First-principles data

Ir₂Co(101) [I4/mmm, no. 139], d_slab = 10.3 Å
functional: PBEsol+DMFT
Sommerfeld coefficient: 21.216 mJ/(mol K²)

TaS₃ [P2₁/m, no. 11]
functional: r2SCAN+rVV10, harmonic, at constant volume
harmonic heat capacity CV at 298 K (r2SCAN): 88.0 J/(mol K)

zinc-blende BAs
functional: DFT-r2SCAN
orientation-averaged linear thermal expansion coefficient αL(300 K): 4.067 ppm/°C
Grüneisen constant γ at 300 K: 0.843
Cp at 300 K: 34.16 J/(mol K)
absolute entropy at 298.15 K: 30.62 J/(mol K)
expt.: linear thermal expansion coefficient 3.85 10⁻⁶/K (cubic, X-ray diffraction), Grüneisen parameter 0.84 (300 K, from measured expansion), heat capacity 34.98 J/(mol K) (300 K, handbook value), standard entropy 31.5 J/(mol K) (298 K)

Ca2MnIr2 [Immm]
functional: DFT-r2SCAN
convex hull distance ΔE_hull: 0.0 meV per atom
cohesive energy: 4.78 eV per atom
density of states at the Fermi level: 0.46 per eV per atom
γ_band: 5.40 mJ/(mol K²)
density: 8.33 g/cm³
cohesive energy including spin-orbit coupling: 4.48 eV per atom

MoMn₂Al, (110)-oriented film, around 8 angstroms thick, outermost aluminum swapped out for indium
functional: PBEsol+DMFT
Sommerfeld coefficient: 49.72 mJ/(mol K²)

Mn2HfSe6 [C2/m]
functional: r2SCAN+rVV10
vibrational entropy S_vib at T = 50 K: 36.9 J/(mol K)
vibrational entropy S_vib at T = 100 K: 112.5 J/(mol K)
vibrational entropy S_vib at T = 200 K: 234.9 J/(mol K)
vibrational entropy S_vib at T = 298 K: 317.7 J/(mol K)
vibrational entropy S_vib at T = 600 K: 469.8 J/(mol K)
vibrational entropy S_vib at T = 1000 K: 584.1 J/(mol K)

V₂Mo₂C₃ [C2/m, no. 12]
functional: a learned potential, harmonic, at constant volume, without any electrons' part, on a structure that the potential relaxed and DFT didn't
harmonic heat capacity at 298 K by a learned potential: 124.6 J/(mol K)

YTa₄Mn₅ [P4/mmm, no. 123], at the lattice parameters of YHf₄Mn₅
functional: PBEsol+DMFT
Sommerfeld coefficient: 59.09 mJ/(mol K²)